First-principles data

## manganese difluoride (No. 60), transition: Néel
r²SCAN+U fit to orders, Monte Carlo results
Néel temperature by the fit to orders: 58 K
experiment: MnF2 (rutile, P42/mnm): Néel temperature = 67.34 K

## Cs3FeO(PO4) (No. 40)
r²SCAN+U results
formation energy: -2.07 eV/atom

## L12 MgAg3 (Pm-3m)
PBEsol results
phonon-limited resistivity at 300 K along the best direction: 2.96 μΩ cm
ratio of the highest to the lowest resistivity by direction: 1.00
resistivity at 300 K of a square wire 8 nm wide: 12.6 μΩ cm

## D022 tantalum trialuminide
PBEsol results
lattice constant a: 3.830 Å
lattice constant c: 8.505 Å
density: 6.971 g/cm³
mean distance to the nearest neighbour: 2.708 Å
experiment: a = 3.841, c = 8.54 Å, density = 7.02 g/cm³ (298 K)

## TiSiC2 (No. 156)
PET-OMAD-S (machine-learned potential) results
remark: doubtful
mean lattice thermal conductivity at 300 K: 80.01 W/(m K)
lattice thermal conductivity across the c axis at 300 K: 94.91 W/(m K)
lattice thermal conductivity along the c axis at 300 K: 50.21 W/(m K)
mean lattice thermal conductivity at 300 K with a single isotope of each element: 86.15 W/(m K)

## tungsten(VI) oxide (No. 161)
r²SCAN+rVV10 results
magnetic moment: 0.00 μB/atom

## CaBeSiO4 (No. 82)
r²SCAN results
volume: 11.5 Å³/atom

## SnZrSe4 (tin zirconium selenide) (No. 82)
LDA results
elastic constant C33: 35.52 GPa
elastic constant C44: 10.20 GPa
Poisson's ratio (Hill average): 0.332
longitudinal speed of sound in a polycrystal: 2.461 km/s
transverse speed of sound in a polycrystal: 1.236 km/s
elastic Debye temperature: 135.4 K

## scheelite SrWO4 (I41/a)
PET-OMAD-S (machine-learned potential) results
elastic constant C44: 29.81 GPa
Poisson's ratio (Hill average): 0.310
longitudinal speed of sound in a polycrystal: 4.136 km/s
transverse speed of sound in a polycrystal: 2.168 km/s
elastic Debye temperature: 296.6 K

## CrSi2 (P6422)
MACE-MPA-0 (machine-learned potential) results
shear modulus (Hill average): 138.7 GPa
Young's modulus (Hill average): 339.7 GPa
elastic constant C11: 365.0 GPa
elastic constant C12: 84.41 GPa
elastic constant C13: 136.0 GPa
elastic constant C33: 424.6 GPa
experiment: shear modulus = 153.3 GPa (single crystal), Young's modulus = 354.6 GPa, C11 = 372.2 GPa (single crystal), C12 = 45.3 GPa (single crystal), C13 = 82.6 GPa (single crystal), C33 = 385.2 GPa (single crystal)

## CaHgTl intermetallic (No. 187), wavelength: 633, thickness: 10
PBEsol results
least plasma energy over polarisations: 4.48 eV
ratio of the second-greatest to the greatest of the three principal plasma energies: 0.61
reflectance at 633 nm: 75 %
plasmonic quality −ε1/ε2 at 633 nm: 1.07
lightness L*: 82
redness a*: 8

## VCrNi2Si2 (vanadium chromium nickel silicide) (No. 11)
r²SCAN results
bulk modulus: 175 GPa

## face-centered cubic strontium
r²SCAN results
lattice constant a: 6.101 Å
density: 2.563 g/cm³
mean distance to the nearest neighbour: 4.314 Å
mean distance from Sr to its 12 nearest neighbours: 4.314 Å
experiment: a = 6.084 Å (ccp, 298 K), density = 2.58 g/cm³ (fcc, 298 K, uncertain)

## chromium(II) diphosphate (No. 12)
r²SCAN+U results
density: 3.57 g/cm³
energy above competing phases: 41 meV/atom

## CuZn4As3 (copper zinc arsenide) (No. 8)
HSE06 results
calculated least direct gap: 0.75 eV

## Cs2LiTlF6 (C2/m)
r²SCAN results
volume: 18.0 Å³/atom

## CsRu2Sb2 (cesium ruthenium antimonide) (No. 139)
r²SCAN results
density: 6.77 g/cm³
energy above competing phases: 104 meV/atom
cohesive energy: 3.90 eV/atom
states at Fermi level: 0.65 per eV per atom

## rhombohedral bismuth(III) selenide, two-dimensional structure, 1 layer
r²SCAN+D3(BJ) results
cleavage energy: 0.31 J/m2

## magnesium cyanamide (No. 166)
LDA results
volume: 10.6 Å³/atom

## lead(II) molybdate (No. 198)
HSE06 results
calculated least direct gap: 5.14 eV

## LiRhVO4 (lithium rhodium vanadium oxide) (No. 74)
r²SCAN results
density: 5.24 g/cm³
cohesive energy: 5.25 eV/atom

## body-centered tetragonal zinc(II) oxide
HSE06 results
calculated least direct gap: 2.54 eV
experiment: ZnO (wurtzite, P63mc): band gap = 3.2 eV

## Ba2SbTe (P21/c)
HSE06 results
calculated band gap: 1.07 eV

## NiRhSn4 intermetallic (No. 123)
r²SCAN results
magnetic moment: 0.00 μB/atom